Simulation summary

DFT (r2SCAN) gives ordered AgGa₀.₅Al₀.₅O₂ (space group P3̄m1) an electron density of states mass of 0.46 m_e, an effective density of conduction states at 300 K of 7.8e+18 per cm³, a distance to the next conduction band of 1.72 eV, a hole mass of 2.1 m_e, a hole density of states mass of 12 m_e and an effective density of valence states at 300 K of 1.1e+21 per cm³.
DFT (r2SCAN) gives V₄Mo₂Al₃C₃ (space group C2/c) a colour CIELAB (L*) of 71, a colour CIELAB (a*) of 4, a colour CIELAB (b*) of -7 and a colour CIELAB (C*) of 8.
r2SCAN+rVV10 predicts that Sr₂CdBr₆ (space group P3̄) has a volume of 28.6 Å³ per atom.
DFT (LDA) gives Zr₂PdSi₂ (space group Immm) a density of states within about 0.2 eV of the Fermi level of 0.621 states/eV per atom.
r2SCAN+rVV10 gives a (110) slab of orthorhombic potassium tetrathioantimonate a surface energy of 0.35 J/m².
DFT (r2SCAN) predicts that a (112̄0) slab of CuTiSe₂ (space group R3m) has a surface energy of 0.38 J/m².
PBEsol ΔSCF, scaled to measurement predicts that Li4SrAl2N4 (space group P21/c) has an estimated energy of Ce³⁺'s lowest 4f-5d absorption of 1.87 eV.
DFT (r2SCAN) predicts that α-TiCr₂ has a unscreened plasma energy of free electrons of 4.20 eV, a lowest plasmon of 10.45 eV, a plasmonic quality −ε1/ε2 at 633 nm of 0.17, a sunlight absorbed by an opaque piece of 36 %, a daylight through a 10 nm film of 11 % and a mean interband ε2 from 800 to 2500 nm of 45.